Task: estimate the r²SCAN result for Sr$_{2}$Ca$_{4}$N$_{3}$Cl$_{3}$ (P$\bar{3}$m1, no. 164).
Answer: average volume per atom 20.2 Å³ per atom

Task: estimate the r²SCAN result for Be$_{2}$TcN$_{3}$ (P6$_{3}$/mmc, no. 194).
Answer: average volume per atom 8.2 Å³ per atom

Q: What does r²SCAN give for ThPd$_{5}$ (Cmmm, no. 65)?
A: The average volume per atom is 17.3 Å³ per atom.

Q: What does GGA-PBEsol give for Zn$_{2}$STe (P3m1, no. 156)?
A: The average volume per atom is 23.5 Å³ per atom.

Task: estimate the GGA-PBEsol result for C15 HfW2 (Fd-3m) (-1% uniaxial strain along [111]).
Answer: average volume per atom 17.8 Å³ per atom
Experimentally, unstrained HfW2 (Fd-3m) has a volume of 18.28 Å³/atom (diffraction).

Q: What does PET-OMAD-S (machine-learned potential) give for cubic perovskite KMgF$_{3}$ ((001)-plane biaxial strain: +0.8%)?
A: The average volume per atom is 12.9 Å³ per atom.
In experiments on unstrained KMgF3 (Pm-3m), the volume is 12.67 Å³/atom (diffraction).

Task: estimate the r²SCAN result for CeRuAsN (P4/nmm, no. 129).
Answer: average volume per atom 17.1 Å³ per atom

Q: What does r²SCAN give for NbAl$_{7}$ (P4/mmm, no. 123)?
A: The average volume per atom is 15.9 Å³ per atom.